DFT results

Np2O2S (space group No. 164) / r2SCAN / Bader volume averaged over Np sites 19.4 Å3 / Bader volume averaged over O sites 13.4 Å3 / Bader volume averaged over S sites 25.8 Å3
Sc2CuGa9 intermetallic (space group No. 123) / r2SCAN / average volume per atom 16.4 Å³/atom
NiPS (space group No. 60) / r2SCAN+rVV10 / single-layer thickness (outermost atoms, center to center) 3.93 Å / center-to-center distance between adjacent layers in the bulk 6.38 Å / closest atomic contact between neighboring layers 3.08 Å
Y2MgNiO6 (yttrium magnesium nickel oxide) (space group No. 14) / r2SCAN+U / electron effective mass mn* (density of states) 5.2 m₀ / effective density of states in the conduction band at room temperature 2.9e+20 cm⁻³ / energy of the next conduction band above the lowest one 0.00 eV / effective mass of holes 3.1 m₀ / hole DOS mass mdh 5.4 m₀ / effective valence band density of states (300 K) 3.1e+20 cm⁻³
Y5BS4 (space group No. 87) / r2SCAN+rVV10 / E_surf for the lowest-energy termination of the most easily formed face 0.94 J m⁻² / electron work function for the energetically most favorable surface orientation and termination 2.59 eV
Ba2Ge (space group Pnma), (100) surface, ending in Ba over Ba and 2 Ge / r2SCAN (remark: The ionisation energy lies outside the usual range, so it may be wrong) / change in distance of the outermost Ba atoms from the slab midplane on relaxation -0.39 Å
CdGa2O4 (space group P-42m) / MACE-MPA-0 (machine-learned potential) / average volume per atom 14.7 Å³/atom
Pb3Zr2TiO9 (space group Cm), Sn substituting for Zr, 1 in 6 / DD-RSH-CAM / computed largest gap near EF 4.816 eV / computed HOMO-LUMO gap 4.816 eV
CaCu5-type Pt5Sr, +1.2% equibiaxial strain in (10-10) / LDA / density of states within about 0.2 eV of the Fermi energy 0.640 states/eV per atom
ordered W0.75Mo0.25 (space group No. 166) / r2SCAN / dNN(W–Mo) 2.74 Å / shortest W–W distance 2.74 Å
Rb3CeY2O6 (space group C2/m) / r2SCAN+U / magnetic moment per atom 0.08 Bohr magnetons per atom
Ba2Pd8As (barium palladium arsenide) (space group No. 38) / r2SCAN / free-carrier plasma energy without interband screening 2.86 eV / minimum unscreened plasma energy over polarizations 1.75 eV / energy of the lowest plasmon mode 23.09 eV / −ε1/ε2 at 633 nm 0.04 / solar energy absorption of an opaque layer 44 % / T_vis of a 10 nm film 27 %
K3BiNp2Se6 (space group C2/m) / r2SCAN+rVV10 shifted to the HSE06 gap / computed absorption threshold measured from the band-gap energy 0.05 eV / direct contribution to the absorption coefficient at 589 nm 0.00 per μm / photovoltaic efficiency limit of a 0.5 μm film from direct optical transitions 12.2 %
Bi3ScS6 (bismuth scandium sulfide) (space group No. 148), n-type conduction / r2SCAN+SOC (remark: The undoped crystal's own electrons and holes change the coefficient by 10 μV/K or more up to 10¹⁸ per cm³ at 900 K, and the second set's often at heavier doping and lower temperature too. Those values hang on the gap, and on giving electrons and holes the same relaxation time. r2SCAN usually makes a gap too narrow. HSE06 gives these bands a gap of 1.78 eV) / 900 K Seebeck coefficient when doped to 1e+18 carriers per cubic centimeter -685 μV K⁻¹ / 900 K Seebeck coefficient when doped to 1e+19 carriers per cubic centimeter -502 μV K⁻¹ / 900 K Seebeck coefficient when doped to 1e+20 carriers per cubic centimeter -303 μV K⁻¹ / 900 K Seebeck coefficient when doped to 1e+21 carriers per cubic centimeter -104 μV K⁻¹
(10-11) kagome Sn2Fe3 surface, Sn termination above Fe / r2SCAN / isotropic surface stress f (tensile positive) 2.1 N/m
RhAsTe (space group No. 198), n-type conduction / r2SCAN+SOC (remark: The undoped crystal's own electrons and holes change the coefficient by 10 μV/K or more up to 10¹⁸ per cm³ at 600 K and up to 10²⁰ at 900 K, and the second set's often at heavier doping and lower temperature too. Those values, of which some even have their sign reversed, hang on the gap, and on giving electrons and holes the same relaxation time. r2SCAN usually makes a gap too narrow. HSE06 gives these bands a gap of 0.96 eV) / maximum power factor per unit relaxation time (PF/τ) at room temperature 26 ×10¹⁰ W/(m K² s) / maximum power factor per unit relaxation time (PF/τ) at 600 K 72 ×10¹⁰ W/(m K² s) / maximum power factor per unit relaxation time (PF/τ) at 900 K 110 ×10¹⁰ W/(m K² s)
Ca2PtAu (space group Fm-3m), Zr substituting for Ca, 1 in 16 / r2SCAN / density of states within about 0.4 eV of the Fermi energy 0.466 states/eV per atom
aragonite CaCO3 (space group Pnma), interstitial Ca / HSE06 (remark: further charges may be stable) / ε(2+/0) − Ev 3.87 eV / Ec − ε(2+/0) 2.35 eV
Ba2Ag2In intermetallic (space group No. 12) / r2SCAN / shortest Ag–Ag distance 2.83 Å / dNN(Ag–In) 2.89 Å / dNN(Ba–Ag) 3.39 Å
TiRuAl2 intermetallic (space group No. 216) / PBEsol+DMFT / long-time d-shell moment in the paramagnet (maximum over sites) 0.000 μ_B / maximum short-time (τ = 0) d-shell moment 1.614 μ_B
Rb5Tc2O6 (space group C2/c) / r2SCAN / dNN(Tc–O) 1.85 Å / dNN(Rb–O) 2.81 Å
Ca6SeS5 (space group No. 12), 300 K / r2SCAN / single-grain lattice thermal conductivity κl (a axis, 100 nm grain) 6.3 W/(m K) / κL along b in a single 100 nm grain 5.7 W/(m K) / c-axis lattice thermal conductivity of a single 100 nm grain 6.5 W/(m K)
wurtzite-derived orthorhombic SnZnN2 (space group No. 33) / HSE06 / magnetic moment per atom 0.00 Bohr magnetons per atom
Hf6AlP2 (hafnium aluminum phosphide) (space group No. 62) / r2SCAN+rVV10 / computed band gap 0.00 eV
ordered MgTe0.25Se0.5S0.25 (space group No. 115) / r2SCAN+rVV10 / Bader volume averaged over Mg sites 6.9 Å3 / Bader volume averaged over Te sites 55.0 Å3 / Bader volume averaged over Se sites 45.6 Å3 / Bader volume averaged over S sites 40.3 Å3
BaZn intermetallic (space group No. 62) / r2SCAN / magnetic moment per atom 0.00 Bohr magnetons per atom
khatyrkite (CuAl2), -2.4% equibiaxial strain in (100) / HSE06 / computed band gap 0.00 eV [lab value: unstrained CuAl2 (CuAl2 type, I4/mcm): band gap = 0 eV (a metal, no gap)]
C4H6N2S2Sn (space group No. 59), at 4 gigapascals / HSE06+D3 / cell parameter a 7.234 Å / lattice parameter b 8.973 Å / lattice constant c 5.364 Å / crystallographic density Dx 2.527 g/cm3 / mean distance to the closest neighbouring atom 1.241 Å / shortest S–neighbor distance in the first coordination shell 1.589 Å [lab value: C4H6N2S2Sn (Pmmn): a = 7.769, b = 9.654, c = 5.569 Å (174 K, diffraction, on the paper's own axes)]
ordered Cu2Zn0.5Hg0.5GeSSe3 (space group No. 8) / PBEsol / average volume per atom 21.3 Å³/atom
Fe2Mn2VTaGe2 (space group No. 115) / r2SCAN+SOC / local orbital moment on Fe for spin quantisation along the a axis 0.080 μ_B
Ir3Si4 (iridium silicide) (space group No. 62) / r2SCAN / DOS at the Fermi level 0.11 per eV per atom
Mg6SeS5 (space group No. 12), vacant Se site / DD-RSH-CAM / ε(2+/1+) − Ev 2.57 eV / Ec − ε(2+/1+) 1.57 eV / ε(1+/0) − Ev 2.88 eV / Ec − ε(1+/0) 1.26 eV